Simulation summary

rhombohedral Lu2GeI2 [R-3m, no. 166] by HSE06 → theoretical energy band gap 0.53 eV
cubic copper [Fm-3m, no. 225], +1.5% biaxial strain in the (001) plane by PBE → basal-plane ρλ 6.789 10⁻¹⁶ Ω m², c-axis resistivity scaling figure of merit (ρ0λ) 6.889 10⁻¹⁶ Ω m², elastic strain energy 1.159 meV/atom, average in-plane stress (tensile positive) 1.249 GPa
monoclinic CoAl3O6 (001) [P2, no. 3], no spin by r²SCAN → γ_surf 1.97 J/m²
hexagonal MgPt [P-6m2, no. 187] by PET-OMAD-S (machine-learned potential) → cell volume per atom 15.9 Å³ per atom
tetragonal Th3P2 [I4_1/amd, no. 141] by r²SCAN → crystal density 8.80 g/cm³, cohesive energy of the solid 6.13 eV/atom, Fermi-level density of states 0.869 per eV per atom
SnIrSe [P21/c], temperature: 300 by self-consistent phonons (a learned potential corrected by r2SCAN, on DFT's structure as the potential relaxed it when warm) → SCPH lowest static phonon frequency of the superlattice at 300 K with an interatomic potential corrected to the r2SCAN level 46 1/cm, SCPH static frequency of the lowest cell-doubling phonon at 300 K with an r2SCAN-corrected MLIP 53 1/cm, static-limit frequency of the softest q = 0 optical phonon at 300 K from SCPH with a machine-learned force field corrected to r²SCAN 79 1/cm, SCPH anharmonicity parameter σ at T = 300 K with an interatomic potential corrected to the r2SCAN level 0.16, volume at 300 K from SCPH with an r2SCAN-corrected machine-learned potential 20.52 Å³ per atom, vibrational free energy at 300 K from SCPH with an r2SCAN-corrected potential -22.3 meV/atom
Li2ThPb [Fm-3m] by r²SCAN → theoretical energy band gap 0.00 eV
Cs2W2O7 [C2/c] by r²SCAN → crystal density 5.07 g/cm³, energy relative to competing phases 62 meV/atom, cohesive energy of the solid 5.71 eV/atom
rhombohedral Pb3TiO6 [R3, no. 146] by HSE06 → theoretical minimum direct band gap 2.91 eV, crystal density 6.65 g/cm³, energy relative to competing phases 57 meV/atom
PrNiGe3 [I4mm] by r²SCAN → formation energy from the elements -0.57 eV/atom
tetragonal Be2NCl [I-42d, no. 122] by r²SCAN → formation energy from the elements -1.22 eV/atom
zincblende gallium arsenide [F-43m, no. 216] by SevenNet-0 (machine-learned potential) → cell volume per atom 23.8 Å³ per atom [observed: volume = 22.59 Å³/atom (diffraction)]
rhombohedral KNaV2O6 [R-3, no. 148] by r²SCAN → electronic dielectric constant 4.32, lowest zone-center optical phonon frequency 75 1/cm, wavenumber of the highest vibrational mode at the Brillouin zone center with TO–LO splitting 868 1/cm, lowest polar transverse optical phonon frequency ωTO 116 1/cm, birefringence Δn at zero frequency 2.74
1T-titanium diselenide, two-dimensional (2D) nanosheet, 3 layers by PBE+D3(BJ) → energy of cleavage 0.60 J/m²
triclinic CuMn2F6 [P-1, no. 2] by r2SCAN+U → crystal density 4.26 g/cm³, energy relative to competing phases 28 meV/atom
rhombohedral LiMnF3 [R3, no. 146] by a learned potential, on a structure that the potential relaxed and DFT didn't → volume after relaxation with a machine-learning interatomic potential instead of DFT 12.53 Å³ per atom, MLIP formation energy (MLIP-relaxed structure, no DFT relaxation) -3.005 eV/atom, ΔE_MLIP vs. competing phases (MLIP-relaxed, not DFT-relaxed) 77 meV/atom